DFT results

Zr2CSb (P63/mmc), wavelength: 450, thickness: 10 / PBEsol / smallest principal plasma frequency ħω_p: 4.15 eV / reflectance at 450 nm: 48 % / Q_LSP (−ε′/ε″) at 450 nm: 0.02 / L*: 76 / a* (CIE 1976 L*a*b*): 0.00 / b*: 2
NaNbO2F2 (Pc) / r2SCAN+rVV10 (remark: without LO-TO splitting) / maximum zone-center phonon frequency (no LO-TO splitting): 919 cm⁻¹
LaLuO3 (P3m1) / HSE06@PBE / calculated energy band gap: 5.98 eV [expt.: LaLuO3 (Pnma): optical gap = 5.6 eV (at an unstated temperature, on a single crystal)]
Ba2MnSiO6 (Pmc21) / r2SCAN+U / net magnetic moment μ: 0.00 Bohr magnetons per atom
magnesium zinc oxide MgZnO2 (P-6m2), (0001) in-plane biaxial strain of -1% / r2SCAN+D3(BJ) / calculated energy band gap: 1.90 eV [expt.: Mg0.5Zn0.5O (alloy): band gap = 4.5 eV (film)]
MnSn2Te2I2 (R-3m) / r2SCAN+rVV10 / V/N: 33.1 Å^3/atom
CsCl-type VFe(110) surface, 8.0 Å slab / PBEsol / mean density of states in a window of roughly ±0.2 eV centred on E_F: 1.063 states/eV per atom / spin polarisation near the Fermi level: 26.92 % / maximum spin magnetic moment on a single atom: 0.490 μ_B
Ni3Sn2Te2 (R-3m) / PET-MAD-S 1.6 (machine-learned potential) (remark: without LO-TO splitting) / maximum zone-center phonon frequency (no LO-TO splitting): 281 cm⁻¹
hafnium phosphide HfP2 (P6/mmm) / MACE-MPA-0 (machine-learned potential) / lowest zone-centre optic mode frequency (negative when imaginary): 83.98 cm⁻¹
Cd knocked out of AlAs at −1% strain / PBEsol Born-Oppenheimer dynamics with relativistic knock-on kinematics / threshold electron energy for displacement: 262 keV
niobium phosphide NbP (I41md) / PBEsol / Voigt–Reuss–Hill shear modulus: 118.1 GPa / modulus of elasticity (Hill average): 296.9 GPa / elastic stiffness coefficient c11: 350.8 GPa / elastic stiffness coefficient c12: 164.7 GPa / elastic stiffness coefficient c13: 133.0 GPa / elastic stiffness coefficient c33: 288.0 GPa [expt.: C11 = 350 GPa (tetragonal non-centrosymmetric, single crystal, 77 K, ultrasound pulse-echo), C33 = 280 GPa (tetragonal, 1.8 K, ultrasound pulse-echo with density)]
vanadium ruthenium germanide VRuGe (F-43m) / PBEsol (remark: the magnetic order is undecided) / net magnetic moment μ: 0.11 Bohr magnetons per atom